rhombohedral GaBP2 (R3m, No. 160) by PBEsol on HSE06 bands with spin–orbit coupling => hole drift mobility μp (⊥ c, T = 300 K) 701.3 cm²/Vs, hole mobility parallel to c at T = 300 K 247.9 cm²/Vs, μh (strain-plane average, 300 K) 701.3 cm²/Vs, p-type carrier mobility at 300 K, perpendicular to the plane of applied strain 247.9 cm²/Vs
tetragonal CaBiTe2 (P4/mmm, No. 123) by r2SCAN meta-GGA => density 6.25 g/cm3, ΔE vs. competing phases 111 meV/atom, cohesive energy 3.19 eV per atom, density of states at the Fermi energy 0.37 per eV per atom
SiO2 (P4nc) by r2SCAN+rVV10 => magnetic moment per atom 0.00 Bohr magnetons per atom
double perovskite Sr2NiReO6 by r2SCAN+U+rVV10 => density 7.11 g/cm3, density of states at the Fermi energy 0.391 per eV per atom
AcAuSn (P63mc) by r2SCAN+rVV10 => shear modulus G 36.4 GPa, elastic modulus 93.6 GPa
LiBeSi (P-6m2) by r2SCAN meta-GGA => mean atomic volume 12.8 Å³ per atom
Cs2AlF5 (P4/mmm) by r2SCAN meta-GGA => density 3.86 g/cm3, ΔE vs. competing phases -5 meV/atom, cohesive energy 4.68 eV per atom
rhombohedral AgCoF3 (R-3, No. 148) by r2SCAN+U => density 5.35 g/cm3, ΔE vs. competing phases 40 meV/atom
inverse perovskite LiBaF3, at 8 GPa by GGA-PBEsol => calculated energy band gap 6.71 eV; vs measured: LiBaF3 (Pm-3m) at ambient pressure: optical gap = 10.08 eV (single crystal, VUV absorption edge)
cubic PaNH2 (Fm-3m, No. 225) by r2SCAN meta-GGA => magnetic moment per atom 0.00 Bohr magnetons per atom
trigonal ScBe4P4 (P-3m1, No. 164) by r2SCAN meta-GGA => ρph(300 K) along the best-conducting direction (r2SCAN) 37.81 micro-ohm cm, resistivity anisotropy ρ_max/ρ_min (r2SCAN) 1.72, phonon-limited resistivity at 77 K from the Ziman formula (r2SCAN) 4.37 micro-ohm cm, temperature coefficient of the phonon-limited resistivity at 300 K 0.437 % per K, Drude relaxation time at 300 K (r2SCAN) 11.9 fs, ħω_p (r²SCAN) 3.06 eV
tetragonal Rb3VO8 (I-42m, No. 121) by GGA-PBEsol (remark: doubtful) => hole effective mass (harmonic mean over directions) 4.010 m0